First-principles data

We ran r2SCAN meta-GGA on orthorhombic ZrVGe2 (No. 55) (remark: the magnetic order is undecided) and found that its site magnetic moment (max.) is 1.06 Bohr magnetons, its Js is 0.00 T and its abs((N_↑ − N_↓)/(N_↑ + N_↓)) at EF is 0.00 %.
We ran r2SCAN meta-GGA on rhombohedral Co3Zn2Ge2 (No. 166) (remark: the magnetic order is undecided) and found that its site magnetic moment (max.) is 0.48 Bohr magnetons, its Js is 0.07 T, its abs((N_↑ − N_↓)/(N_↑ + N_↓)) at EF is 16 % and its E(lowest non-FM order) − E(FM) is -2 meV per magnetic atom.
We ran r2SCAN meta-GGA on tetragonal ScFe8Ga4 (No. 139) and found that its site magnetic moment (max.) is 2.90 Bohr magnetons, its Js is 1.27 T, its abs((N_↑ − N_↓)/(N_↑ + N_↓)) at EF is 8 % and its E(lowest non-FM order) − E(FM) is 112 meV per magnetic atom.
We ran r2SCAN meta-GGA on tetragonal Zr4NbC4 (No. 87) (remark: the magnetic order is undecided) and found that its site magnetic moment (max.) is 0.13 Bohr magnetons, its abs((N_↑ − N_↓)/(N_↑ + N_↓)) at EF is 5 % and its E(lowest non-FM order) − E(FM) is 3 meV per magnetic atom.
We ran r2SCAN meta-GGA on Ca3MoO5 (P21/c) and found that its site magnetic moment (max.) is 0.97 Bohr magnetons, its Js is 0.00 T and its E(lowest non-FM order) − E(FM) is -11 meV per magnetic atom.
When monoclinic RbSr3Cu11CoO16 (No. 8) is calculated with HSE06 hybrid DFT, the site magnetic moment (max.) is 1.75 Bohr magnetons, the Js is 0.18 T and the E(lowest non-FM order) − E(FM) is -75 meV per magnetic atom.
We ran r2SCAN+U on cubic LaMn3Fe4O12 (No. 204) and found that its site magnetic moment (max.) is 3.95 Bohr magnetons, its Js is 0.00 T and its E(lowest non-FM order) − E(FM) is -130 meV per magnetic atom.
We ran r2SCAN meta-GGA on tetragonal NiMn5N5 (No. 129) (remark: the magnetic order is undecided) and found that its site magnetic moment (max.) is 3.29 Bohr magnetons.
We ran r2SCAN+U on tetragonal CdNi2O4 (No. 141) and found that its site magnetic moment (max.) is 1.03 Bohr magnetons, its Js is 0.30 T and its E(lowest non-FM order) − E(FM) is 2 meV per magnetic atom.
When Dy2Mn2O7 (Fd-3m) is calculated with r2SCAN meta-GGA (remark: 4f moments left out), the site magnetic moment (max.) is 2.58 Bohr magnetons, the Js is 0.58 T and the E(lowest non-FM order) − E(FM) is 1 meV per magnetic atom.
When monoclinic V7W2Mo2 (No. 12) is calculated with r2SCAN meta-GGA, the site magnetic moment (max.) is 0.82 Bohr magnetons, the Js is 0.12 T, the abs((N_↑ − N_↓)/(N_↑ + N_↓)) at EF is 25 % and the E(lowest non-FM order) − E(FM) is 10 meV per magnetic atom.
When tetragonal Ba2Sr6Ti5Re3O24 (No. 123) is calculated with r2SCAN+U, the site magnetic moment (max.) is 1.09 Bohr magnetons, the Js is 0.00 T, the abs((N_↑ − N_↓)/(N_↑ + N_↓)) at EF is 0.00 % and the E(lowest non-FM order) − E(FM) is -347 meV per magnetic atom.
When trigonal VRhGa2 (No. 164) is calculated with r2SCAN meta-GGA, the site magnetic moment (max.) is 1.86 Bohr magnetons, the Js is 0.00 T, the abs((N_↑ − N_↓)/(N_↑ + N_↓)) at EF is 0.00 % and the E(lowest non-FM order) − E(FM) is -120 meV per magnetic atom.
We ran r2SCAN+rVV10 on orthorhombic La2CoTiS5 (No. 62) and found that its site magnetic moment (max.) is 1.53 Bohr magnetons and its Js is 0.00 T.
When trigonal Ti2Ni3Zn (No. 164) is calculated with r2SCAN meta-GGA (remark: the magnetic order is undecided), the site magnetic moment (max.) is 0.17 Bohr magnetons, the Js is 0.00 T, the abs((N_↑ − N_↓)/(N_↑ + N_↓)) at EF is 0.00 % and the E(lowest non-FM order) − E(FM) is 0.0 meV per magnetic atom.
When cubic Sc16MnCu32Ga15 (No. 229) is calculated with r2SCAN meta-GGA, the site magnetic moment (max.) is 4.00 Bohr magnetons, the Js is 0.00 T, the abs((N_↑ − N_↓)/(N_↑ + N_↓)) at EF is 0.00 % and the E(lowest non-FM order) − E(FM) is -4 meV per magnetic atom.
We ran r2SCAN+rVV10 on monoclinic Rh2Pt7 (No. 12) and found that its site magnetic moment (max.) is 0.96 Bohr magnetons, its Js is 0.38 T, its abs((N_↑ − N_↓)/(N_↑ + N_↓)) at EF is 4 % and its E(lowest non-FM order) − E(FM) is 27 meV per magnetic atom.
When hexagonal NdTb (No. 194) is calculated with r2SCAN meta-GGA (remark: 4f moments left out; the magnetic order is undecided), the site magnetic moment (max.) is 0.17 Bohr magnetons, the Js is 0.00 T, the abs((N_↑ − N_↓)/(N_↑ + N_↓)) at EF is 0.00 % and the E(lowest non-FM order) − E(FM) is -2 meV per magnetic atom.
We ran r2SCAN meta-GGA on orthorhombic ZrTi2Ni3As (No. 59) (remark: the magnetic order is undecided) and found that its site magnetic moment (max.) is 0.48 Bohr magnetons, its Js is 0.11 T, its abs((N_↑ − N_↓)/(N_↑ + N_↓)) at EF is 8 % and its E(lowest non-FM order) − E(FM) is 1 meV per magnetic atom.
As measured, MnCuAs (Pnma) has an ordered moment of 4.3 μB (for Mn, give or take 0.2, at 6 K, by neutron diffraction, on a single crystal of Cu₀.₉₈Mn₀.₉₆As). We ran r2SCAN meta-GGA on MnCuAs (Pnma) and found that its site magnetic moment (max.) is 4.03 Bohr magnetons, its Js is 0.00 T and its E(lowest non-FM order) − E(FM) is -242 meV per magnetic atom.
When orthorhombic MnIr2 (No. 71) is calculated with r2SCAN meta-GGA, the site magnetic moment (max.) is 3.35 Bohr magnetons, the Js is 0.00 T, the abs((N_↑ − N_↓)/(N_↑ + N_↓)) at EF is 0.00 % and the E(lowest non-FM order) − E(FM) is -173 meV per magnetic atom.
When CuVO2 (C2/m) is calculated with r2SCAN+U, the site magnetic moment (max.) is 1.53 Bohr magnetons, the Js is 0.00 T and the E(lowest non-FM order) − E(FM) is -26 meV per magnetic atom.
In the lab, NiTa2O6 (tri-rutile, P42/mnm) shows an ordered moment of 1.93 μB (for Ni, 2 K, neutron powder diffraction). When trigonal NiTa2O6 (No. 150) is calculated with r2SCAN+U, the site magnetic moment (max.) is 1.71 Bohr magnetons, the Js is 0.00 T and the E(lowest non-FM order) − E(FM) is -4 meV per magnetic atom.
When monoclinic Zr15MnSi16 (No. 5) is calculated with DFT-LDA, the site magnetic moment (max.) is 2.66 Bohr magnetons, the Js is 0.06 T, the abs((N_↑ − N_↓)/(N_↑ + N_↓)) at EF is 13 % and the E(lowest non-FM order) − E(FM) is 10 meV per magnetic atom.
We ran r2SCAN0 on rhombohedral La3Sm2ErTh5O17 (No. 160) (remark: 4f moments left out) and found that its site magnetic moment (max.) is 0.22 Bohr magnetons and its Js is 0.05 T.
When orthorhombic LiNbFe2P2 (No. 51) is calculated with GGA-PBEsol (remark: the magnetic order is undecided), the site magnetic moment (max.) is 0.28 Bohr magnetons, the Js is 0.00 T, the abs((N_↑ − N_↓)/(N_↑ + N_↓)) at EF is 0.00 % and the E(lowest non-FM order) − E(FM) is -1 meV per magnetic atom.
We ran r2SCAN meta-GGA on V11Mn8Al5 (P4/nmm) and found that its site magnetic moment (max.) is 3.11 Bohr magnetons, its Js is 0.43 T and its abs((N_↑ − N_↓)/(N_↑ + N_↓)) at EF is 30 %.
When triclinic LaZr15O32 (No. 1) is calculated with PBE0 (remark: the magnetic order is undecided), the site magnetic moment (max.) is 0.75 Bohr magnetons and the Js is 0.02 T.
Experimentally, Fe4B (amorphous) has a saturation magnetisation of 1.6 T (saturation induction, metallic glass ribbon). We ran r2SCAN meta-GGA on cubic Fe4B (No. 221) and found that its site magnetic moment (max.) is 3.27 Bohr magnetons, its Js is 2.16 T, its abs((N_↑ − N_↓)/(N_↑ + N_↓)) at EF is 71 % and its E(lowest non-FM order) − E(FM) is 84 meV per magnetic atom.
We ran r2SCAN meta-GGA on orthorhombic BaFe2GeSe6 (No. 18) and found that its site magnetic moment (max.) is 3.44 Bohr magnetons, its Js is 0.00 T and its E(lowest non-FM order) − E(FM) is -490 meV per magnetic atom.
In experiments on Rh2FeSn (I4/mmm), the saturation moment per atom is 0.925 μB (tetragonally distorted Heusler, 4.2 K). When Rh2FeSn (I4/mmm) is calculated with r2SCAN meta-GGA, the site magnetic moment (max.) is 3.38 Bohr magnetons, the Js is 0.81 T and the abs((N_↑ − N_↓)/(N_↑ + N_↓)) at EF is 8 %.
We ran r2SCAN+rVV10 on monoclinic Ag2Ta2Se5 (No. 11) and found that its site magnetic moment (max.) is 0.39 Bohr magnetons, its Js is 0.00 T and its E(lowest non-FM order) − E(FM) is -33 meV per magnetic atom.